First-principles data

Sc2PuS4 (Cmcm)
functional: r²SCAN
volume: 20.8 Å³ per atom

ZnPbTe2 (P-4m2)
functional: SevenNet-l3i5+D3(BJ) (machine-learned potential)
volume: 36.3 Å³ per atom

Ba₂CaSe₃ (Fddd)
functional: r²SCAN+rVV10
volume: 32.5 Å³ per atom

CsCrTe₂ (R3m)
functional: r²SCAN+rVV10
volume: 32.1 Å³ per atom

SrZnO₂ (P3₁21)
functional: HISS
volume: 15.0 Å³ per atom
experiment: SrZnO2 (Pnma): volume 13.90 Å³/atom (diffraction)

SrLaAgSe₃ (P2₁/m)
functional: r²SCAN+rVV10
volume: 27.6 Å³ per atom

BSi₂Bi (I-42d)
functional: r²SCAN
volume: 19.5 Å³ per atom

Mn₃FeCo₂Ni₆ (Pmm2)
functional: PET-OMat-S (machine-learned potential)
volume: 11.4 Å³ per atom

WN (P63mc)
functional: HISS+SOC
volume: 9.9 Å³ per atom
experiment: WN (P-6m2): volume 10.23 Å³/atom (diffraction)

Na₂PbBr₄ (Cmmm)
functional: rev-vdW-DF2
volume: 31.7 Å³ per atom

Fe₂WMoS₈ (Imm2)
functional: LDA
volume: 15.9 Å³ per atom

IrRhAl2 (Fm-3m)
functional: LDA
volume: 13.1 Å³ per atom

La₂Ni₃Cu (Fmmm)
functional: r²SCAN
volume: 19.5 Å³ per atom

TaHfV2N4 (Pmm2)
functional: r²SCAN+SOC
volume: 10.0 Å³ per atom

BaCuSb (Cmcm)
functional: SevenNet-l3i5 (machine-learned potential)
volume: 29.6 Å³ per atom

YbAl₂GeTe₅ (R3m)
functional: r²SCAN+D4
volume: 31.4 Å³ per atom

PbCd₃S₄ (Cc)
functional: HSE06
volume: 26.9 Å³ per atom

LaZnSi (P-6m2)
functional: WC
volume: 21.8 Å³ per atom

NbIrAgPt (Pmmm)
functional: MACE-MPA-0 (machine-learned potential)
volume: 16.0 Å³ per atom

V₄InAlC₂ (P-6m2), at 6 GPa
functional: PET-OMat-S (machine-learned potential)
volume: 12.3 Å³ per atom

Ag9GaSe6 (P213)
functional: r²SCAN
volume: 21.9 Å³ per atom
experiment: volume 21.52 Å³/atom (diffraction)

LaNi (Cmcm)
functional: vdW-DF3-opt2
volume: 22.2 Å³ per atom

Mg₄RhAg (P4/mmm)
functional: PBEsol
volume: 17.8 Å³ per atom

Ti₂AgC (R-3m)
functional: r²SCAN
volume: 14.1 Å³ per atom